DFT results

ε-dititanium nitride by r2SCAN meta-GGA -> V/N 12.3 Å³ per atom [observed: volume = 12.37 Å³/atom (diffraction)]
rhombohedral Eu₃US₆ (R3̄) by r2SCAN+rVV10 -> mean Bader charge on europium atoms 1.68 e, mean Bader charge on uranium atoms 2.18 e, mean Bader charge on sulfur atoms -1.20 e
tetragonal SrPtSn₂Ge (I4mm) by r2SCAN meta-GGA -> cell parameter a 4.718 Å, c lattice constant 10.87 Å, ρ_calc 8.138 g/cm³, avg. NN distance rNN 2.735 Å, mean bond length at the Sn site for 4-fold coordination 2.804 Å
LiNbO3-type zinc metatitanate, +0.8% [11̄00] uniaxial strain by r2SCAN meta-GGA -> avg. transverse strain εT -0.269 %
rhombohedral Rb₄CeNp₃S₈ (R3̄m) by r2SCAN+rVV10 -> NN Np–S separation 2.84 Å, NN Ce–S separation 2.87 Å, NN Rb–S separation 3.32 Å
monoclinic Ti₄Nb₂GaAlH₂ (C2), spin-orbit: if heavy by r2SCAN with the coupling to phonons -> linear specific heat coefficient γel (r2SCAN, incl. any SOC correction) 24.79 mJ/(mol K²)
hexagonal BaPd₅ (P6/mmm), point defect Cd_Pd (6-fold site), site fraction 1/30 by r2SCAN meta-GGA -> DOS within ~0.4 eV of EF 0.791 states/eV per atom
rhombohedral thulium formate (R3m), electrons by HSE06 hybrid DFT -> absolute Seebeck coefficient S(T = 900 K) at doping level N = 1e+18 cm⁻³ -725 μV K⁻¹, absolute Seebeck coefficient S(T = 900 K) at doping level N = 1e+19 cm⁻³ -527 μV K⁻¹, absolute Seebeck coefficient S(T = 900 K) at doping level N = 1e+20 cm⁻³ -331 μV K⁻¹, absolute Seebeck coefficient S(T = 900 K) at doping level N = 1e+21 cm⁻³ -151 μV K⁻¹